crystal  symmetry  system  experiment  method  computed minimum direct band gap [eV]
sodium indate  R-3m, no. 166  -  band gap 3.9 eV (rhombohedral delafossite, powder, diffuse reflectance spectroscopy)  HSE06@PBE  3.567
GaAl2BN4  I-42m, no. 121  -2% equibiaxial strain in (001)  -  r2SCAN  3.800